Crystal & Symmetry & System & Method & Result & lab value \\
\hline
Ir2ZnAl & P4/mmm & - & PBEsol, harmonic, at constant volume & vibrational heat capacity at 298 K from PBEsol harmonic phonon calculations 91.6 J/(mol K) & - \\
antifluorite K$_2$S & - & - & DFT (LDA) & linear CTE α$_{avg}$ (300 K) 22.90 ppm/K; Grüneisen constant γ at 300 K 1.264; C$_P$(T = 300 K) 73.92 J/(mol K); S_298.15 114.09 J/(mol K) & heat capacity 74.7 J/(mol K) (298 K) \\
monoclinic KGaS$_2$ (potassium gallium sulfide) & C2/c, no. 15 & - & a learned potential, harmonic, at constant volume, on a structure that the potential relaxed and DFT didn't & harmonic heat capacity at 298 K by a learned potential 90.8 J/(mol K) & - \\
monoclinic TlScAlF$_7$ (thallium scandium aluminum fluoride) & Pm, no. 6 & element: Tl & PBEsol, harmonic, at constant volume & vibrational heat capacity at 298 K from PBEsol harmonic phonon calculations 207 J/(mol K) & - \\
cubic ScAgSn intermetallic & F-43m, no. 216 & - & PET-OMAD-S (machine-learned potential) & lowest optical-branch frequency at the BZ center (negative for an imaginary mode) 159.3 1/cm; linear CTE α$_{avg}$ (300 K) 12.41 ppm/K; Grüneisen constant γ at 300 K 1.655; C$_P$(T = 300 K) 72.87 J/(mol K); S_298.15 109.86 J/(mol K) & - \\
orthorhombic Ga$_3$Si$_5$P$_2$ & Pmm2, no. 25 & - & PBEsol, quasi-harmonic to first order, at constant pressure, with the electrons' part, if any & isobaric heat capacity C$_p$ at 300 K (PBEsol) 214 J/(mol K) & - \\
rock-salt MgS & Fm-3m & - & DFT-PBE & linear CTE α$_{avg}$ (300 K) 16.28 ppm/K; Grüneisen constant γ at 300 K 1.722; C$_P$(T = 300 K) 46.46 J/(mol K); S_298.15 52.10 J/(mol K) & linear thermal expansion coefficient 14.6 10⁻⁶/K (cubic), heat capacity 45.6 J/(mol K) (298 K), standard entropy 50.33 J/(mol K) (298.15 K) \\
D022 NbAl3 & I4/mmm & - & DFT-PBEsol & linear CTE α$_{avg}$ (300 K) 8.694 ppm/K; Grüneisen constant γ at 300 K 1.505; C$_P$(T = 300 K) 88.44 J/(mol K); S_298.15 88.84 J/(mol K) & - \\
tetragonal HfNi$_2$Si$_2$ (hafnium nickel silicide) & I4/mmm, no. 139 & - & PET-OMAD-S (machine-learned potential) & lowest optical-branch frequency at the BZ center (negative for an imaginary mode) 141.9 1/cm; linear CTE α$_{avg}$ (300 K) 12.38 ppm/K; Grüneisen constant γ at 300 K 2.382; C$_P$(T = 300 K) 111.80 J/(mol K); S_298.15 133.75 J/(mol K) & - \\
cubic Zn$_3$CdSe$_4$ (zinc cadmium selenide) & P-43m, no. 215 & - & DFT-PBEsol & linear CTE α$_{avg}$ (300 K) 6.697 ppm/K; Grüneisen constant γ at 300 K 0.747; C$_P$(T = 300 K) 191.04 J/(mol K); S_298.15 303.76 J/(mol K) & - \\
BeZnS2 & P3m1 & - & PET-OMAD-S (machine-learned potential) & lowest optical-branch frequency at the BZ center (negative for an imaginary mode) 110.5 1/cm; linear CTE α$_{avg}$ (300 K) 5.932 ppm/K; basal-plane linear expansion coefficient α$_⊥$ at 300 K 5.845 ppm/K; linear thermal expansivity along c at 300 K 6.106 ppm/K; Grüneisen constant γ at 300 K 0.729; C$_P$(T = 300 K) 82.80 J/(mol K) & - \\
Cs2Rh3Nb3Te12 & P1 & element: Cs & a learned potential, harmonic, at constant volume, on a structure that the potential relaxed and DFT didn't & harmonic heat capacity at 298 K by a learned potential 478 J/(mol K) & - \\
hexagonal Hf$_5$Ge$_3$C & P6$_3$/mcm, no. 193 & - & PBEsol, quasi-harmonic to first order, at constant pressure, with the electrons' part, if any & isobaric heat capacity C$_p$ at 300 K (PBEsol) 210.6 J/(mol K) & - \\
rock-salt CaO & Fm-3m, no. 225 & at 4 GPa & DFT-PBEsol & linear CTE α$_{avg}$ (300 K) 9.837 ppm/K; Grüneisen constant γ at 300 K 1.496; C$_P$(T = 300 K) 42.06 J/(mol K); S_298.15 38.20 J/(mol K) & CaO (Fm-3m) at ambient pressure: linear thermal expansion coefficient 13.8 10⁻⁶/K (273 to 1973 K), Grüneisen parameter 1.35 (300 K), heat capacity 43.2 J/(mol K) (298 K), standard entropy 39.75 J/(mol K) \\
1T-CoTe$_2$ & - & - & PBEsol with the coupling to phonons & Sommerfeld constant γ 5.01 mJ/(mol K²) & CoTe2 (Pnnm): Sommerfeld coefficient 12.45 mJ/(mol K²) (below 7 K, from the heat capacity, on a single crystal) \\
rock-salt ScBi & - & - & DFT-PBEsol & linear CTE α$_{avg}$ (300 K) 12.22 ppm/K; Grüneisen constant γ at 300 K 1.561; C$_P$(T = 300 K) 49.12 J/(mol K); S_298.15 81.28 J/(mol K) & - \\
tetragonal Na$_5$Co$_2$S$_5$ (sodium cobalt sulfide) & I4mm, no. 107 & - & PBEsol+DMFT at 600 K with a fixed double counting & smaller of the magnetic-ion shares of the valence and conduction band edge states in DMFT, taken as 0 when no gap exists or a wide band sets it 0.0 %; electronic heat capacity coefficient by DMFT 32 mJ/(mol K²) & - \\
trigonal Hf$_2$ZrC$_3$ (hafnium zirconium carbide) & P-3m1, no. 164 & - & DFT-PBEsol & lowest optical-branch frequency at the BZ center (negative for an imaginary mode) 123.1 1/cm; linear CTE α$_{avg}$ (300 K) 5.301 ppm/K; basal-plane linear expansion coefficient α$_⊥$ at 300 K 5.363 ppm/K; linear thermal expansivity along c at 300 K 5.178 ppm/K; Grüneisen constant γ at 300 K 1.567; C$_P$(T = 300 K) 113.58 J/(mol K) & - \\
rhombohedral Sr$_2$NCl & R-3m, no. 166 & - & DFT-PBEsol & lowest optical-branch frequency at the BZ center (negative for an imaginary mode) 108.2 1/cm; linear CTE α$_{avg}$ (300 K) 16.23 ppm/K; basal-plane linear expansion coefficient α$_⊥$ at 300 K 14.61 ppm/K; linear thermal expansivity along c at 300 K 19.49 ppm/K; Grüneisen constant γ at 300 K 1.509; C$_P$(T = 300 K) 94.64 J/(mol K) & - \\
tetragonal SrIrN (strontium iridium nitride) & P4$_2$/mmc, no. 131 & - & PBEsol, harmonic & ratio of upper to lower edge frequency of the lowest phonon band gap (PBEsol, 1 if no gap) 1.57; zero-point vibrational energy calculated with PBEsol 51.0 meV atom⁻¹; harmonic lattice entropy at 298 K from PBEsol phonons 91.2 J/(mol K) & - \\
hexagonal Zr$_5$Pb$_3$P (zirconium lead phosphide) & P6$_3$/mcm, no. 193 & - & a learned potential, quasi-harmonic to first order, at constant pressure, on a structure that the potential relaxed and DFT didn't & molar heat capacity C$_p$ at 300 K using a machine-learning force field 215.1 J/(mol K) & - \\
matlockite-type SrFCl & - & - & PET-OMAD-S (machine-learned potential) & lowest optical-branch frequency at the BZ center (negative for an imaginary mode) 104.5 1/cm; linear CTE α$_{avg}$ (300 K) 20.05 ppm/K; basal-plane linear expansion coefficient α$_⊥$ at 300 K 31.41 ppm/K; linear thermal expansivity along c at 300 K -2.662 ppm/K; Grüneisen constant γ at 300 K 1.581; C$_P$(T = 300 K) 71.91 J/(mol K) & - \\
SrPtP2 & P2/m & - & PET-OMAD, quasi-harmonic to first order, at constant pressure (on a structure that the potential relaxed and DFT didn't) & molar heat capacity C$_p$ at 300 K using a machine-learning force field 91.6 J/(mol K) & - \\
cubic LuIr$_2$ intermetallic & Fd-3m, no. 227 & - & PET-MAD, by thermodynamic integration & melting point predicted by a universal machine-learning interatomic potential 2653 K; heat of fusion by a universal potential 121.8 kJ/mol; solid-to-liquid volume change predicted by a foundation-model potential 7.9 % & - \\